Calculated properties

r2SCAN with HSE06 band edges gives NbRh3 on diamond (100) (remark: this method failed its lab check) an n-type barrier height of 4.22 eV and a p-type barrier height of 1.07 eV.
an optimally tuned hybrid (PBE-based) predicts that Hf3 K2 O8 [P2_1/m] has an optimally tuned αSR of 38.8 % and a Wannier spread Ω of the orbital used for tuning of 1.86 Å².
HISS gives In3 Pd2 [P-3m1] (-2% uniaxial strain parallel to [11-20]) a theoretical energy gap of 0.00 eV.
HSE06 predicts that InBSb2 [P-4m2] has a G_VRH of 35.98 GPa, a VRH Young's modulus of 91.26 GPa, a C11 of 118.4 GPa, a C12 of 28.75 GPa, a C13 of 45.22 GPa and a C33 of 116.7 GPa.
r2SCAN gives Ga12 La4 Pd1 [Im-3m] a bulk modulus B of 75 GPa.
rev-vdW-DF2 predicts that Cu2 In1 Si1 Sr2 [P4mm] (in the Sr2Ir2InSi lattice) has a mean density of states in a window of roughly ±0.2 eV centred on EF of 0.550 states/eV per atom.
r2SCAN predicts that a chemically disordered alloy of Mo3Si0.75Ga0.25 [Pm-3n] has an enthalpy of mixing of -2.5 meV/atom, a symmetric Margules parameter W of -0.054 eV per shared site, a ρ_calc of 9.22 g cm⁻³ and an excess volume relative to Vegard's law of 0.0 %.
B3PW91 predicts that Cd2 S1 Se3 Sn1 [Cm] (+2.4% uniaxial strain parallel to [001]) has a theoretical minimum direct band gap of 2.431 eV.
r2SCAN, at 300 K with vibrations predicts that manganese distannide [I4/mcm] has a mean atomic volume at room temperature (r²SCAN, lattice vibrations included) of 21.56 Å³/atom. As measured, it has a volume of 19.94 Å³/atom (157 K, diffraction).
HSE06 gives the Cd 3d5/2 core level of Cd1 Mg1 Te2 [R3m] a binding energy with respect to the top of the valence band of 402.01 eV.
PET-OMat-S (machine-learned potential) gives Al substituting for In in Ba2AuInO4 [P4/mmm] (1 in 4) an energy of substitution of -3.47 eV.
r2SCAN gives Mn1 Sb2 Sc1 [P4/nmm] a largest on-site spin moment (sphere-integrated) of 4.09 μB.